First-principles data

Experimentally, unstrained WMoS4 (alloy, P63/mmc) has a smallest direct gap of 1.92 eV (80 K, reflectance). Within r²SCAN+D3(BJ), WMoS4 (space group Cm) (-3.6% biaxial strain parallel to (100), zero out-of-plane strain) is found to have a theoretical direct gap E_g,dir of 1.504 eV.

In the lab, CdSe (P63mc) shows a band gap of 1.7 eV (300 K). wurtzite CdSe (space group P63mc) was studied in HSE06@PBE, where its theoretical direct gap E_g,dir equals 1.434 eV.

Y2Ni2SiTe (space group R3m) was studied in DFT-LDA, where its theoretical direct gap E_g,dir equals 0.719 eV.

Within GLLB-SC, cesium silver antimony chloride double perovskite (space group Fm-3m) is found to have a theoretical direct gap E_g,dir of 3.372 eV.

tetragonal strontium molybdate was studied in DFT-LDA, where its theoretical direct gap E_g,dir equals 3.823 eV.

Within DFT (PBE), Ba2ZnBiSb (space group Ima2) ((100)-plane biaxial strain: +2.4%) is found to have a theoretical direct gap E_g,dir of 0.510 eV.

In experiments on SrO (Fm-3m), the smallest direct gap is 5.79 eV (at X, at an unstated temperature, by optical measurements, on a single crystal). Within GW (G₀W₀@PBE), rock-salt strontia ((111)-plane biaxial strain: +0.5%) is found to have a theoretical direct gap E_g,dir of 5.009 eV.

In experiments on ZnO (P63mc), the band gap is 3.4 eV (298 K). Within HSEsol, wurtzite zinc(II) oxide (space group P6_3mc) is found to have a theoretical direct gap E_g,dir of 2.404 eV.